Q: What does r2SCAN+rVV10 give for YNiGe2 (space group Cmcm, orthorhombic)?
A: The volume is 17.4 Å³ per atom.

Task: estimate the r²SCAN result for Hf3IrGa3 (space group Cmcm, orthorhombic).
Answer: reflectance (450 nm) 45 %, reflectance (550 nm) 50 %, reflectance (633 nm) 55 % and reflectance (650 nm) 55 %

Task: estimate the r²SCAN result for 119Sn Mössbauer spectroscopy of Au2GaSn (space group Pmmn, orthorhombic).
Answer: isomer shift against CaSnO3 or SnO2 (Sn) 2.34 mm/s, quadrupole splitting (Sn) 0.16 mm/s, field gradient Vzz (Sn) -1.79 ×10²¹ V/m² and field gradient's asymmetry (Sn) 0.81

Task: estimate the r²SCAN result for SrGeS3 (space group Pm-3m, cubic).
Answer: volume 21.9 Å³ per atom

Task: estimate the r2SCAN+U result for a (010) slab of MnF2 (manganese(II) fluoride) (space group Pbcn, orthorhombic).
Answer: surface energy 0.61 J/m²

Q: What does r²SCAN give for LaF3 (space group P-3c1)?
A: The formation energy is -4.51 eV per atom.
As measured, it has a formation enthalpy of -4.404 eV/atom (298.15 K, fluorine bomb calorimetry).

Q: What does r2SCAN+rVV10 shifted to the HSE06 gap give for Rb2CeNpS4 (space group P2/m, monoclinic)?
A: The refractive index at long wavelengths is 2.17, the electronic permittivity is 4.72, the refractive index at 589 nm is 2.35, the birefringence at long wavelengths is 0.222, the birefringence at 589 nm is 0.379 and the onset of direct absorption at 1 per μm is 2.53 eV.

Q: What does r2SCAN+U give for BaUMoO6 (space group C2/c, monoclinic)?
A: The field gradient Vzz (Ba) is -6.53 ×10²¹ V/m², the field gradient's asymmetry (Ba) is 0.11, the quadrupole coupling size (Ba) is 37.3 MHz, the highest NQR line (Ba) is 18.7 MHz, the field gradient Vzz (Mo) is -9.92 ×10²¹ V/m² and the field gradient's asymmetry (Mo) is 0.07.

Q: What does r²SCAN give for Ba2CoCuN (space group P4/mmm, tetragonal)?
A: The reflectance (450 nm) is 44 %, the reflectance (550 nm) is 44 %, the reflectance (633 nm) is 38 % and the reflectance (650 nm) is 36 %.

Task: estimate the r²SCAN result for zircon-type dysprosium vanadate (remark: 4f moments left out).
Answer: magnetic moment 0.00 μB per atom

Task: estimate the r²SCAN result for Rb3VO(CO3)(O2)2 (space group Cm).
Answer: elastic constant (C46) -0.6 GPa

Task: estimate the HSE06 result for Cs4STe (space group R-3m, rhombohedral).
Answer: volume 52.5 Å³ per atom